Calculated properties

Q: What does PBE give for Ge3C in P-4m2, No. 115?
A: The wavenumber of the lowest-lying optical phonon at the Brillouin zone centre (negative if imaginary) is 100.1 cm⁻¹.

Task: estimate the PBEsol result for NbZr2TiN4 in P4/mmm.
Answer: wavenumber of the lowest-lying optical phonon at the Brillouin zone centre (negative if imaginary) 156.8 cm⁻¹

Task: estimate the PET-MAD-S 1.6+D3(BJ) (machine-learned potential) result for BiAsSeTe2 in R3m, No. 160 (at the lattice parameters of BiSbSeTe2).
Answer: wavenumber of the lowest-lying optical phonon at the Brillouin zone centre (negative if imaginary) 20.06 cm⁻¹

Q: What does PBEsol give for Ta2Mo3 in R-3m?
A: The wavenumber of the lowest-lying optical phonon at the Brillouin zone centre (negative if imaginary) is 154.8 cm⁻¹, the phonon resistivity ρ_ph perpendicular to c at T = 300 K is 5.223 μΩ-cm, the phonon-limited resistivity along the c axis at 300 K is 6.338 μΩ-cm, the electron-phonon interaction constant lambda is 0.229 and the mean free path of electrons at 300 K is 18.17 nm.
In experiments on Mo0.6Ta0.4 (alloy, Im-3m), the resistivity is 21.2 μΩ cm (273 K, dc four-probe).

Q: What does SevenNet-l3i5 (machine-learned potential) give for Ca3BN3 in P4/mmm, No. 123?
A: The wavenumber of the lowest-lying optical phonon at the Brillouin zone centre (negative if imaginary) is 99.46 cm⁻¹.

Task: estimate the PBEsol result for vacancy-ordered double perovskite cesium tellurium iodide.
Answer: wavenumber of the lowest-lying optical phonon at the Brillouin zone centre (negative if imaginary) 12.17 cm⁻¹

Q: What does r²SCAN give for HfRuNiSi2 in I-4m2, No. 119?
A: The wavenumber of the lowest-lying optical phonon at the Brillouin zone centre (negative if imaginary) is 114.5 cm⁻¹.

Q: What does PBEsol give for YLaSi2O7 in C2?
A: The wavenumber of the lowest-lying optical phonon at the Brillouin zone centre (negative if imaginary) is 68.25 cm⁻¹, the average ε_∞ is 3.369 and the isotropically averaged refractive index n(λ → ∞) is 1.835.

Task: estimate the SevenNet-l3i5 (machine-learned potential) result for Bi2NClI2 in P-4m2, No. 115.
Answer: wavenumber of the lowest-lying optical phonon at the Brillouin zone centre (negative if imaginary) -217.0 cm⁻¹

Q: What does PBEsol give for Au2SnIn in P3m1, No. 156?
A: The wavenumber of the lowest-lying optical phonon at the Brillouin zone centre (negative if imaginary) is 66.28 cm⁻¹.

Task: estimate the PBEsol result for vacancy-ordered double perovskite cesium hexachlorostannate in Fm-3m, No. 225.
Answer: wavenumber of the lowest-lying optical phonon at the Brillouin zone centre (negative if imaginary) 46.30 cm⁻¹

Q: What does PET-MAD-S 1.6 (machine-learned potential) give for Nb2TaCN2 in P3m1, No. 156?
A: The wavenumber of the lowest-lying optical phonon at the Brillouin zone centre (negative if imaginary) is 120.0 cm⁻¹.